[r2SCAN+rVV10] triclinic FrS4Sb2 (P-1): energy of formation = -0.63 eV per atom
[DFT-HSE06] CuAlAs4 (Pc): energy of formation = -0.20 eV per atom
[WC] monoclinic PS2ScSe2 (C2): energy of formation = -0.76 eV per atom
[r2SCAN+U] monoclinic Br5CsLiPu (C2/c): energy of formation = -1.94 eV per atom
[DFT-r2SCAN] YMnSi (Pnma): energy of formation = -0.66 eV per atom
[DFT-PBEsol] trigonal Cl3CsNa2 (P-3m1): energy of formation = -1.85 eV per atom
[r2SCAN+rVV10] tetragonal ordered HgI0.5Br0.5 (I4mm): energy of formation = -0.39 eV per atom
[DFT-r2SCAN] orthorhombic Nb (Cccm): energy of formation = 0.15 eV per atom
[DFT-HSE06] tetragonal Br5Hf2O (I4/mmm) (remark: doubtful: it includes the strain energy of another functional's geometry): energy of formation = -1.69 eV per atom
[r2SCAN+U] monoclinic LiMoO6Sr3 (C2/c): energy of formation = -2.75 eV per atom
[r2SCAN+rVV10] La2NI2Br (C2/m): energy of formation = -1.94 eV per atom
[DFT-r2SCAN] tetragonal SSb2Sc2SrZr2 (I4/mmm): energy of formation = -1.21 eV per atom
[r2SCAN+D3] ilmenite-type NiO3Ti: energy of formation = -2.49 eV per atom [lab value: formation enthalpy = -287.35 kcal/mol (298 K)]
[WC] BaNiCu2 (R3m) (remark: doubtful: it includes the strain energy of another functional's geometry): energy of formation = -0.02 eV per atom
[DFT-PBE] tetragonal Au2Sc (I4/mmm): energy of formation = -0.83 eV per atom [lab value: formation enthalpy = -250.2 kJ/mol (high-temperature direct synthesis calorimetry)]
[DFT-r2SCAN] orthorhombic Rh3Sc2Y3 (Cmcm): energy of formation = -0.77 eV per atom
[revPBE] 1T-Se2Sn (remark: it relaxed far from the starting structure): energy of formation = -0.32 eV per atom [lab value: formation enthalpy = -121.34 kJ/mol]
[DFT-HSE06] monoclinic Au2CsCuS2 (C2/m): energy of formation = -0.62 eV per atom
[PET-MAD-S 1.6 (machine-learned potential)] rhombohedral BaBiBrSr (R-3m): energy of formation = -1.74 eV per atom
[DFT-r2SCAN] cubic La2NaO11Ta3 (Pn-3): energy of formation = -3.23 eV per atom
[r2SCAN+U] Al2WO6 (Pbcn): energy of formation = -2.81 eV per atom
[SevenNet-l3i5 (machine-learned potential)] Sn6Ge7Si3 (Pm): energy of formation = 0.07 eV per atom
[DFT-r2SCAN] hexagonal RuScSi: energy of formation = -0.97 eV per atom
[r2SCANh] triclinic CdO48Pb15Sb8Tm8 (P1): energy of formation = -2.09 eV per atom